Crystal, Space group, Case, experiment, Method, Remark, Result
MgSnCSe, R3m, -, -, PBEsol, -, formation enthalpy 0.4 eV per atom
La2Mn2O3Se2, I4/mmm, -, -, PBEsol+DMFT at 600 K, -, magnetic-ion share of the DOS at whichever edge of that gap has the smaller share 24 %
TlIn3Br4, Amm2, -, -, DD-RSH-CAM with spin-orbit coupling, -, calculated lowest direct band-to-band transition energy minus band gap in DD-RSH-CAM 0.16 eV
RbMnH3, R-3m, -, -, r²SCAN+rVV10, -, largest atomic magnetic moment 3.37 μ_B; magnetisation μ0M 0.00 T; energy of the lowest non-ferromagnetic order relative to the ferromagnetic state -75.6 meV per magnetic atom
K3YIr2O9, P-3m1, -, -, HSE06, -, formation enthalpy -1.4 eV per atom
ThB2C, R-3m, -, -, r²SCAN+rVV10, -, average volume per atom 12 A^3/atom
Cu2NiSiO5, C2/m, -, -, r²SCAN+U, the magnetic order is undecided, largest atomic magnetic moment 1.71 μ_B; magnetisation μ0M 0.23 T
LiIr2O6, R3, -, -, r2SCAN, -, E_compound − E_competing phases 77 meV/atom; N(EF) 0.50 per eV per atom
BaSr4Au2O8, I4/mmm, -, -, HSE06, -, calculated VBM–CBM gap 3.0 eV
TaMoSe, P4/nmm, -, -, rev-vdW-DF2, -, net magnetization 0.0 Bohr magnetons per atom
TiSiC2, R3m, ε_biax = +2% in the (0001) plane, -, optB88-vdW, -, calculated VBM–CBM gap 1.3 eV
PrAgSb2, P4/nmm, -, -, "a learned potential, quasi-harmonic to first order, on a structure that the potential relaxed and DFT didn't", -, "direction-averaged linear CTE at 300 K (MLIP) 13.1 ppm/°C; MLIP-predicted mean CLTE, 300 K to 1000 K 13.4 ppm/°C; Grüneisen parameter γ at 300 K (MLIP) 1.74; thermal pressure coefficient at 300 K from a machine-learning potential 2.82 MPa/K; lattice thermal expansion coefficient (1/a)(da/dT) at 300 K with an ML potential 15.5 ppm/°C; linear thermal expansivity parallel to b at T = 300 K (machine-learned force field) 15.5 ppm/°C"
Th2PaPt4, I-42d, -, -, r2SCAN, -, average volume per atom 23 A^3/atom
Hf2FeIr5B2, P4/mbm, -, -, r2SCAN, -, average volume per atom 14 A^3/atom
ThNCl, P4/nmm, -, band gap = 3.79 eV (UV-vis diffuse reflectance), rev-vdW-DF2, -, calculated VBM–CBM gap 2.3 eV
orthorhombic Ca2Si, Pnma, -, density = 2.12 g/cm³ (X-ray density), r2SCAN, -, density 2.18 g/cm3; E_coh per atom 3.49 eV per atom
Nb2Ni7Ga5, P-3m1, -, -, r2SCAN, -, density 8.78 g/cm3; E_compound − E_competing phases 23 meV/atom; E_coh per atom 4.64 eV per atom; N(EF) 0.64 per eV per atom
TlIO3, R3m, -, -, r²SCAN+rVV10, -, mean refractive index change per unit pressure 40.58 10⁻³ per GPa; stress-optical constant C_max 35.6 per TPa; maximum acousto-optical figure of merit n⁶p²/(ρv³) for longitudinal sound waves 87.78 10⁻¹⁵ s³/kg; maximum n⁷p²/(ρv) for Brillouin scattering 1159.5 10⁻⁹ m² s/kg
TlLaO2, P-3m1, -, -, r²SCAN+rVV10, -, net magnetization 0.0 Bohr magnetons per atom
LuOs2Ge2, I4/mmm, -, -, "r²SCAN, from the optical spectrum", -, intraband plasma frequency 4.31 eV
DyBeSi(10-12) surface, P63/mmc, -, -, r2SCAN, -, vacuum work function 3.8 eV
Ho3HgN, Cmcm, -, -, r2SCAN, -, density 10.91 g/cm3; N(EF) 0.50 per eV per atom
ordered Sc0.5Al0.5N, R3m, -, -, PBEsol, -, density 3.366 g/cm3; mean NN distance 1.948 Å; a-axis lattice constant 3.249 Å; c-axis lattice parameter 16.18 Å; mean Al-site bond distance (CN = 4) 1.950 Å
K5Mn6Sb4As2, I4/mmm, -, -, PBE, -, largest atomic magnetic moment 3.77 μ_B; magnetisation μ0M 0.00 T; modulus of the electron spin polarization P(EF) 0.0 %; energy of the lowest non-ferromagnetic order relative to the ferromagnetic state -331 meV per magnetic atom